composition & method & unit cell volume [Å³] \\
\hline
Ti6O (P-31c, Z = 2, diffraction) & experiment & 216.9 \\
Cu2Se (fluorite type, Fm-3m, 12 atoms per cell, cation positions deviate slightly from fluorite) & experiment & 199.2 \\
PaCl4 (I41/amd, Z = 4) & experiment & 524.8 \\
KCuPH2O5 (P21/c, 40 atoms per cell, diffraction) & experiment & 479.7 \\